Computed values

Formula, Space group, System, experimental value, Method, λ_ep, "α²F-weighted log-average phonon energy from r2SCAN, including any correction for SOC [meV]", "γ (r2SCAN, with SOC correction if any) [mJ/(mol K²)]", "Clean-limit London penetration depth (r2SCAN, with any spin-orbit correction) [nm]", r2SCAN λ⟨ω²⟩ with spin-orbit correction where applied [meV²]
cubic Bi₂Pd, "Fm3̄m, #225", spin-orbit: if heavy, "Bi2Pd (alpha, monoclinic centrosymmetric, C2/m): electron–phonon coupling constant 0.54 (single crystal, by McMillan's formula, heat capacity with McMillan analysis); Bi2Pd (β, I4/mmm): Sommerfeld coefficient 7.56 mJ/(mol K²) (single crystal, specific heat)", "Eliashberg theory (on r²SCAN's linear response, with PBEsol's spin-orbit correction)", 0.43, 8.0, 3.96, 53, 38